When As2BaCoRh (space group #119) is calculated with DFT-r2SCAN, the rigidity modulus is 35.6 GPa, the E is 91.6 GPa, the Poisson ratio is 0.29, the mass density is 7.11 g/cm3, the hydrostatic bulk modulus is 71.6 GPa and the universal elastic anisotropy index is 0.43.
We ran DFT-r2SCAN on PSc4Te3 (space group #65) and found that its optical dielectric constant (real part, 633 nm) is 4.4 and its Im(ε) at 633 nm is 7.5.
When SSeSnTl2 (space group #11) is calculated with r2SCAN+rVV10, the magnitude of the S quadrupole coupling constant is 11.3 MHz and the position of the highest-frequency peak in the sulfur NQR spectrum is 5.64 MHz.
We ran r2SCAN shifted to the HSE06 gap on Bi2O5Te (space group #14) and found that its index of refraction along b at a wavelength of 589 nm is 2.36, its n(589 nm) at 5° from c is 2.36 and its refractive index at 589 nm for light polarized almost perpendicular to the bc plane is 2.49. When Bi2O5Te (smirnite, Aem2) is measured, the refractive index is 2.36 (at 589 nm, middle principal value).
When AlCa6Mg (space group #139) is calculated with DFT-r2SCAN, the Bader partial charge averaged over Ca sites is 0.70 e, the Bader partial charge averaged over Mg sites is -1.64 e and the Bader partial charge averaged over Al sites is -2.59 e.
When Cu3Pt (space group #69) is calculated with DFT-HSE06, the calculated VBM–CBM gap is 0.00 eV. Measurements on Cu3Pt (disordered fcc (A1), Fm-3m) find a band gap of 0 eV (metallic, no gap).
We ran r2SCAN+U shifted to the HSE06 gap on Sr2LaMoO6 (space group P21/c) and found that its long-wavelength index of refraction is 2.15, its electronic contribution to the dielectric constant is 4.61, its index of refraction at 589 nm is 2.22, its long-wavelength refractive-index anisotropy is 0.058, its birefringence (λ = 589 nm) is 0.076 and its threshold energy for direct absorption of 1 per micrometer is 2.02 eV.
When Ca2Au6In3 (space group Cmmm) is calculated with DFT-r2SCAN, the calculated VBM–CBM gap is 0.00 eV.
We ran r2SCAN+rVV10 on KNpH2Cl8 (space group P-1) and found that its conduction-band mass along the layers is 35 m₀, its electron effective mass for density of states calculations is 16 m₀, its effective density of states in the conduction band at 300 K is 1.5e+21 cm⁻³, its splitting between the lowest CB and the next like-spin CB is 0.03 eV, its effective mass (holes) is 47 m₀ and its hole DOS effective mass is 13 m₀.
When the fluorine 1s core state in Ag2F5 (space group #2) (reference: LiF, in space group 225) is calculated with DFT-r2SCAN, the core-level shift (CLS) is -0.12 eV, the initial-state contribution to the binding energy shift is 2.68 eV and the core-level shift due to final-state effects is -2.80 eV.
When Al4GaZn4 (space group #139) is calculated with DFT-r2SCAN, the interband ε2 at 3 eV is 8.6 and the interband ε2 at 5 eV is 1.3.
When Ba5Pd2Sb (space group I4/mcm) is calculated with DFT-r2SCAN, the average QTAIM atomic volume of Ba is 33.3 Å3, the average QTAIM atomic volume of Pd is 37.4 Å3 and the average QTAIM atomic volume of Sb is 56.2 Å3.
When L10 IrV (space group #123) is calculated with DFT-PBEsol, the volume per atom is 13.4 Å3/atom. When it is measured, the volume is 14.00 Å³/atom (diffraction).
We ran r2SCAN+rVV10 on Au2BrI3Rb6 (space group #12) and found that its convex hull distance ΔE_hull is 44 meV per atom, its E_coh is 2.77 eV atom⁻¹, its mass density is 4.27 g/cm3 and its ΔEf with SOC is -1.198 eV atom⁻¹.
When amorphous Si17.9Al9.5B9.1O63.6 is calculated with r2SCAN+rVV10 (remark: a learned potential made the glass), the longitudinal speed of sound is 5.59 km s⁻¹ and the transverse sound speed cT is 3.33 km s⁻¹.
When BaCo3(CO3)4 (space group R3) is calculated with r2SCAN+U, the convex hull distance ΔE_hull is 58 meV per atom and the mass density is 4.17 g/cm3.